DFT results

## Ba3Ga4Pt2 in C2/m
DFT (r2SCAN) results
energy above hull: 75 meV/atom
cohesive energy: 3.93 eV/atom
states at Fermi level: 0.57 per eV per atom
unenhanced Sommerfeld coefficient: 11.97 mJ/(mol K²)
density: 7.53 g/cm³
formation energy with spin-orbit coupling: -0.718 eV/atom

## Ga2PdRhSr in I-4m2
DFT (r2SCAN) results
energy above hull: 20 meV/atom
cohesive energy: 4.15 eV/atom
states at Fermi level: 0.38 per eV per atom
unenhanced Sommerfeld coefficient: 4.50 mJ/(mol K²)
density: 7.42 g/cm³

## AlLa2O6Y in R-3
DFT (PBEsol) results
lowest optical phonon at the zone centre (negative if imaginary): 78.86 cm⁻¹
mean electronic relative permittivity: 4.768
mean linear thermal expansion coefficient at 300 K: 6.231 10⁻⁶/K
mean Grüneisen parameter at 300 K: 1.118
heat capacity at constant pressure at 300 K: 201.5 J/(mol K)
entropy at 298.15 K: 221.5 J/(mol K)

## ErNi4Cd in F-43m
DFT (r2SCAN) results
energy above hull: 0.0 meV/atom
states at Fermi level: 0.66 per eV per atom
unenhanced Sommerfeld coefficient: 9.30 mJ/(mol K²)
density: 10.28 g/cm³

## B6RuZr2 in Pbam
DFT (r2SCAN) results
energy above hull: 12 meV/atom
cohesive energy: 6.89 eV/atom
states at Fermi level: 0.21 per eV per atom
unenhanced Sommerfeld coefficient: 4.50 mJ/(mol K²)
density: 6.60 g/cm³

## Rh2NiAl4 in R-3m
PBEsol+DMFT results
electronic heat capacity coefficient γ: 4.949 mJ/(mol K²)

## β-vanadium pentoxide (V2O5)
r2SCAN+rVV10 results
isochoric heat capacity (50 K): 12.6 J/(mol K)
isochoric heat capacity (100 K): 46.2 J/(mol K)
isochoric heat capacity (200 K): 96.6 J/(mol K)
isochoric heat capacity (298 K): 123.9 J/(mol K)
isochoric heat capacity (600 K): 156.8 J/(mol K)
isochoric heat capacity (1000 K): 167.3 J/(mol K)
experiment: V2O5 (Pmmn): heat capacity 127.7 J/(mol K) (298.15 K, evaluated compilation)

## BCuInRh2 in P4/mmm
DFT (r2SCAN) results
energy above hull: 59 meV/atom
cohesive energy: 4.99 eV/atom
states at Fermi level: 0.24 per eV per atom
unenhanced Sommerfeld coefficient: 2.80 mJ/(mol K²)
density: 9.72 g/cm³

## GeNi5 in C2/m, +1% (100) biaxial strain
PBEsol+DMFT results
electronic heat capacity coefficient γ: 33.294 mJ/(mol K²)

## Au4Mg3 in I4/mmm
DFT (r2SCAN) results
energy above hull: 8 meV/atom
cohesive energy: 3.24 eV/atom
states at Fermi level: 0.27 per eV per atom
unenhanced Sommerfeld coefficient: 4.41 mJ/(mol K²)
density: 11.67 g/cm³
formation energy with spin-orbit coupling: -0.549 eV/atom

## GeLaTi (100) surface in P4/nmm, 8.2 Å thin film
PBEsol+DMFT results
electronic heat capacity coefficient γ: 10.080 mJ/(mol K²)

## Ce2Th3PuP6 in C2/m
DFT (r2SCAN) results
energy above hull: 13 meV/atom
cohesive energy: 5.84 eV/atom
states at Fermi level: 0.75 per eV per atom
unenhanced Sommerfeld coefficient: 21.2 mJ/(mol K²)
density: 7.66 g/cm³
formation energy with spin-orbit coupling: -1.727 eV/atom

## FeO4RhZn in Imma
r2SCAN+U results
vibrational entropy (50 K): 5.6 J/(mol K)
vibrational entropy (100 K): 26.6 J/(mol K)
vibrational entropy (200 K): 77.7 J/(mol K)
vibrational entropy (298 K): 124.6 J/(mol K)
vibrational entropy (600 K): 229.6 J/(mol K)
vibrational entropy (1000 K): 314.3 J/(mol K)

## C2CaFeRh in I-4m2
DFT (r2SCAN) results
energy above hull: 361 meV/atom
cohesive energy: 5.36 eV/atom
states at Fermi level: 0.28 per eV per atom
unenhanced Sommerfeld coefficient: 3.30 mJ/(mol K²)
density: 5.69 g/cm³

## Fe2Ru9Cu in P4/mmm
PBEsol+DMFT results
electronic heat capacity coefficient γ: 46.96 mJ/(mol K²)

## HoCoIn5 in P4/mmm
DFT (r2SCAN) results
energy above hull: 0.0 meV/atom
states at Fermi level: 0.31 per eV per atom
unenhanced Sommerfeld coefficient: 5.11 mJ/(mol K²)
density: 8.69 g/cm³

## Cu2V in Cmcm
PBEsol+DMFT results
electronic heat capacity coefficient γ: 12.234 mJ/(mol K²)

## Ga3AlSb4 in P-43m
r2SCAN+rVV10 results
isochoric heat capacity (50 K): 69.6 J/(mol K)
isochoric heat capacity (100 K): 129.6 J/(mol K)
isochoric heat capacity (200 K): 175.2 J/(mol K)
isochoric heat capacity (298 K): 187.2 J/(mol K)
isochoric heat capacity (600 K): 196.8 J/(mol K)
isochoric heat capacity (1000 K): 198.4 J/(mol K)

## Ba3Ga9Rh2 in Immm
DFT (r2SCAN) results
energy above hull: 101 meV/atom
cohesive energy: 3.55 eV/atom
states at Fermi level: 0.35 per eV per atom
unenhanced Sommerfeld coefficient: 11.8 mJ/(mol K²)
density: 6.54 g/cm³

## CsNdS2 in P63/mmc
r2SCAN+rVV10 results
isochoric heat capacity (50 K): 37.6 J/(mol K)
isochoric heat capacity (100 K): 68.4 J/(mol K)
isochoric heat capacity (200 K): 89.2 J/(mol K)
isochoric heat capacity (298 K): 94.8 J/(mol K)
isochoric heat capacity (600 K): 98.4 J/(mol K)
isochoric heat capacity (1000 K): 99.2 J/(mol K)

## CoNi7 in Cmmm
PBEsol+DMFT results
electronic heat capacity coefficient γ: 200.96 mJ/(mol K²)

## Cs8Ta6O19 in I4/m
DFT (r2SCAN) results
isochoric heat capacity (50 K): 231 J/(mol K)
isochoric heat capacity (100 K): 376 J/(mol K)
isochoric heat capacity (200 K): 561 J/(mol K)
isochoric heat capacity (298 K): 663 J/(mol K)
isochoric heat capacity (600 K): 772 J/(mol K)
isochoric heat capacity (1000 K): 802 J/(mol K)

## Au4In in P2_1/c
DFT (r2SCAN) results
energy above hull: 51 meV/atom
cohesive energy: 3.28 eV/atom
states at Fermi level: 0.27 per eV per atom
unenhanced Sommerfeld coefficient: 3.20 mJ/(mol K²)
density: 14.8 g/cm³
formation energy with spin-orbit coupling: -0.065 eV/atom

## NiPdSi2 in Pmc2_1
r2SCAN, harmonic, at constant volume results
harmonic heat capacity at 298 K by r2SCAN: 88.8 J/(mol K)